N (P-1) / PBEsol+D3 / calculated E_g^dir: 6.897 eV; vs experiment: N2 (Pa-3): optical gap 8.5 eV (film, 6 K, VUV absorption)
ScFe2CoC (P4/mmm) / r²SCAN / formation energy per atom: -0.1 eV atom⁻¹
Li3P7 (P212121) / r²SCAN / elastic modulus c11: 50.1 GPa / elastic modulus c12: 20.6 GPa / elastic modulus c13: 18.0 GPa / elastic modulus c22: 38.8 GPa / elastic modulus c23: 18.3 GPa / elastic modulus c33: 37.6 GPa
LaGeSbO6 (P312), at 600 K / r²SCAN / phonon thermal conductivity (κ_ph): 4.6 W/(m K) / κ_L (isotopically pure): 4.6 W/(m K) / polycrystalline lattice thermal conductivity (100 nm grain size): 3.7 W/(m K) / thermal diffusivity due to phonons: 1.6 mm²/s / constant-volume heat capacity: 2.87 MJ/(m³ K) / anharmonic phonon line width in % of frequency (heat-capacity-weighted average): 2.6
intermetallic Ca₂NiCu (Amm2) / r²SCAN / DOS at E_F: 0.41 per eV per atom
intermetallic YCuGa₂ (Cmmm) / r²SCAN / modulus of rigidity: 53.6 GPa / modulus of elasticity: 135 GPa / transverse contraction ratio: 0.26 / theoretical density: 6.63 g/cm3 / modulus of hydrostatic compression: 94.0 GPa / universal anisotropy index A^U: 0.45
TiGeSe6 (C2/m) / r²SCAN+rVV10 / elastic modulus c46: -3.2 GPa
Ag₂Al₂TeSe₃ (C2), Se-on-Te antisite defect (Se(Te)), in the growth that favours it most / r²SCAN+rVV10 with HSE06 band edges (remark: Its formation energy is below zero at every Fermi level, so either the crystal takes up this defect in bulk, or a competing phase that would limit it isn't listed) / defect formation energy ΔH_D,q (q = 0, E_F = E_V): -0.17 eV
AgGaTeSe (Cc), (111̄) facet / r²SCAN / surface energy per unit area: 0.3 J/m2
β-Nb2C (P-31m) / HSE06 / N(E) within ~0.2 eV of E_F: 0.324 states/eV per atom
HfZrPt (Fmmm) / r²SCAN / volume-specific absorption cross-section σ_abs/V of a small sphere in H₂O (400–700 nm): 16 μm²/μm³ / volume-specific absorption cross-section σ_abs/V of a small sphere in H₂O (700–1350 nm): 4.6 μm²/μm³
silver bismuth indium selenide (AgBi₂InSe₅) (Cmc2₁) / r²SCAN shifted to the HSE06 gap with spin–orbit coupling / refractive index n_a at 589 nm: 4.82 / b-axis refractive index at 589 nm: 4.66 / refractive index at 589 nm for light polarized along c: 4.40